Calculated properties

Task: estimate the r2SCAN meta-GGA result for chromium mononitride [P63/mmc].
Answer: largest atomic moment 2.19 μB, magnetisation 0.00 T and lead of parallel spins over the best other order -422 meV per magnetic atom
In the lab, CrN (orthorhombic antiferromagnetic, Pnma) shows an ordered moment of 2.36 μB (for Cr, neutron diffraction).

Q: What does r2SCAN+rVV10 give for Cd2K2SeTe2 [C2/m]?
A: The energy above hull is 19 meV/atom, the cohesive energy is 2.67 eV/atom, the density is 4.45 g/cm³ and the formation energy with spin-orbit coupling is -0.922 eV/atom.

Task: estimate the HSE06 hybrid DFT result for AlInN4Sc2 [R3m].
Answer: theoretical band gap 2.07 eV

Task: estimate the r2SCAN meta-GGA result for BHg2KS2Se2 [Pmn21].
Answer: shear modulus (Hill average) 11.44 GPa, Young's modulus (Hill average) 31.42 GPa, Poisson's ratio (Hill average) 0.373, longitudinal speed of sound in a polycrystal 3.116 km/s, transverse speed of sound in a polycrystal 1.400 km/s and elastic Debye temperature 163.1 K

Q: What does r2SCAN meta-GGA give for Fe4CoPtSi2 [P-4m2]?
A: The field gradient Vzz (Co) is -1.09 ×10²¹ V/m², the field gradient's asymmetry (Co) is 0.00, the quadrupole coupling size (Co) is 11.1 MHz and the highest NQR line (Co) is 2.37 MHz.

Task: estimate the r2SCAN+U result for infinite-layer FeO2Sr.
Answer: net magnetic moment 0.00 μB per atom

Task: estimate the r2SCAN meta-GGA result for Pt3RuSi4Th2 [P-4m2].
Answer: unscreened plasma energy of free electrons 3.41 eV, least unscreened plasma energy over polarisations 2.24 eV, lowest plasmon 17.74 eV, sunlight absorbed by an opaque piece 50 %, daylight through a 10 nm film 22 % and width of hyperbolic range 0.00 eV

Task: estimate the r2SCAN+rVV10 result for Cl2H8N4Zn [C2/m].
Answer: elastic constant (C11) 57.2 GPa, elastic constant (C12) 21.4 GPa, elastic constant (C13) 22.7 GPa, elastic constant (C22) 46.7 GPa, elastic constant (C23) 16.2 GPa and elastic constant (C33) 82.2 GPa

Q: What does DFT (PBEsol) give for GeSi5Ta2Ti [C2]?
A: The density of states within about 0.2 eV of the Fermi level is 0.247 states/eV per atom, the shear modulus (Hill average) is 140.5 GPa, the Young's modulus (Hill average) is 333.8 GPa, the Poisson's ratio (Hill average) is 0.188, the longitudinal speed of sound in a polycrystal is 6.764 km/s and the transverse speed of sound in a polycrystal is 4.194 km/s.

Task: estimate the r2SCAN meta-GGA result for Ba3LaNb2O9 [P-3m1].
Answer: mean Bader basin volume (Ba) 23.6 Å³, mean Bader basin volume (La) 17.6 Å³, mean Bader basin volume (Nb) 9.4 Å³ and mean Bader basin volume (O) 14.1 Å³

Task: estimate the r2SCAN+rVV10 result for C11H10N2O [Cc].
Answer: gap slope with pressure -89.3 meV/GPa, theoretical gap slope with log volume 1.15 eV, theoretical least direct gap slope with log volume 0.81 eV and hydrostatic bulk modulus 12.9 GPa

Q: What does r2SCAN meta-GGA give for Au3NbPd12 [P4/mmm]?
A: The states at the Fermi level is 0.80 per eV per atom.

Q: What does r2SCAN+rVV10 give for CuF2O2 [C2/m]?
A: The bulk modulus is 23 GPa.

Q: What does MS-B86bl give for 2H-CuO2Y [P63/mmc] (uniaxial [0001] strain of -1.6%)?
A: The volume is 15.6 Å³ per atom.

Q: What does N12 give for chalcopyrite silver indium telluride?
A: The theoretical gap between filled and empty levels is 0.164 eV.

Q: What does r2SCAN+D3(BJ)-ATM give for KO2Sc [P63/mmc]?
A: The formation energy is -3.08 eV per atom.